First-principles data

With r2SCAN+D3(BJ), we obtain for a free-standing 2D crystal of Hf₂S₂SeTe (space group No. 6) (1 layer thick) a calculated E_g of 0.17 eV.
With hybrid DFT (HSE06), we obtain for ScTi3Co8 (space group R3m) a calculated E_g of 0.00 eV.
Calculations on Ag₂ZnHfTe₄ (space group No. 121) with hybrid DFT (HSE06) yield a calculated E_g of 1.33 eV.
With hybrid DFT (HSE06), we obtain for Sn2PbGeSe8 (space group P2/m) a calculated E_g of 0.00 eV.
With r2SCAN+rVV10, we obtain for Tl₂LaCeS₄ (space group No. 10) a calculated E_g of 0.84 eV.
With PBEsol+SOC, we obtain for Ta₃Ti₃WIr₅ (space group No. 35) (superlattice period 1 + 1) a calculated E_g of 0.00 eV.
Calculations on Au₇Ni₂ (space group No. 162) (-0.5% strain applied along the [1-100] axis) with hybrid DFT (HSE06) yield a calculated E_g of 0.00 eV.
With hybrid DFT (HSE06), we obtain for SnGeSTe (space group No. 160) (remark: doubtful: the k-points may have missed a band edge, or a crossing of bands) a calculated E_g of 0.42 eV.
With hybrid DFT (HSE06), we obtain for PdGe (space group No. 198) (under 10 GPa) a calculated E_g of 0.00 eV.
Calculations on Ni₁₄Mn₃Fe₆Si₇O₄₀ (space group No. 8) with hybrid DFT (HSE06) yield a calculated E_g of 0.85 eV.
Calculations on C₁₈Cl₁₂ (space group No. 15) with SOGGA11-X yield a calculated E_g of 4.27 eV.
With hybrid DFT (HSE06), we obtain for HfZrMo₂O₁₀ (space group No. 2) a calculated E_g of 3.66 eV.
With DFT (r2SCAN), we obtain for V8Mn2Fe (space group C2/m) a calculated E_g of 0.00 eV.
With r2SCAN0, we obtain for Y8Sc7CrO24 (space group P-1) a calculated E_g of 6.54 eV.
With DFT-PBEsol, we obtain for Ba₃Ga₂O₆ (space group No. 139) a calculated E_g of 0.96 eV.
Calculations on YPd (space group No. 63) (-2.4% strain applied along the [010] axis) with DFT (r2SCAN) yield a calculated E_g of 0.00 eV.
Calculations on AgHg₂InTe₄ (space group No. 121) with DFT-PBEsol yield a calculated E_g of 0.00 eV.
With HSE12, we obtain for Hf₂Si (space group No. 140) a calculated E_g of 0.00 eV.
Calculations on NiZn₂In (space group No. 194) (in the unit cell of NiZn₂Al) with hybrid DFT (HSE06) yield a calculated E_g of 0.00 eV.
Calculations on NbMoSi₂C₄ (space group No. 156) with HISS yield a calculated E_g of 0.00 eV.
Measurements on LaVO4 (monoclinic monazite, P21/c) find a band gap of 3.5 eV (powder). Calculations on tetragonal LaVO4 (space group I41/amd) with HSE03 yield a calculated E_g of 4.26 eV.
When unstrained MnCo2Ge (L21 Heusler, Fm-3m) is measured, the band gap is 0 eV (metallic, no gap). Calculations on Heusler MnCo₂Ge (-4.5% biaxial strain parallel to (001), zero out-of-plane strain) with hybrid DFT (HSE06) yield a calculated E_g of 0.00 eV.
When Xe (Fm-3m) is measured, the band gap is 9.3 eV (exciton series limit in absorption and reflection). With r2SCAN+rVV10, we obtain for fcc Xe (space group No. 225) a calculated E_g of 6.83 eV.
With hybrid DFT (HSE06), we obtain for Na₃YPu₂S₆ (space group No. 12) a calculated E_g of 2.01 eV.
With DFT (r2SCAN), we obtain for Rh₄PdZn₅ (space group No. 123) a calculated E_g of 0.00 eV.
In experiments on Cr5B3 (I4/mcm) at ambient pressure, the band gap is 0 eV (metallic, no gap). With hybrid DFT (HSE06), we obtain for Cr₅B₃ (space group No. 140) (under 6 GPa) a calculated E_g of 0.00 eV.
Calculations on ordered Sn₀.₇₅Ge₀.₂₅O (space group No. 13) with DFT-PBEsol yield a calculated E_g of 0.00 eV.
Calculations on AuAgS4 (space group P2/c) with DFT (r2SCAN) yield a calculated E_g of 0.51 eV.
With hybrid DFT (HSE06), we obtain for Fr₂S₂ (space group No. 71) a calculated E_g of 2.31 eV.
With hybrid DFT (HSE06), we obtain for RaPdCl₅ (space group No. 71) a calculated E_g of 1.42 eV.
With DFT-PBEsol, we obtain for CoPdNi₄ (space group No. 65) (ε_biax = +2.25% in the (001) plane) a calculated E_g of 0.00 eV.
With hybrid DFT (HSE06), we obtain for K₃In₂Br₅ (space group No. 139) (sheared by +1.12% between the [110] and [001] axes) a calculated E_g of 2.52 eV.